Calculated properties

We ran an estimate of Ce³⁺'s light (PBEsol ΔSCF and a learned potential's force constants, scaled to measurement) on vimsite (CaB2O6H4) and found that its estimated Eem (Ce³⁺, 5d→4f) is 3.50 eV. We ran an estimate of Ce³⁺'s light (PBEsol ΔSCF and a learned potential's force constants, scaled to measurement) on YCsSiS4 (space group P2_12_12_1) and found that its estimated Eem (Ce³⁺, 5d→4f) is 2.67 eV.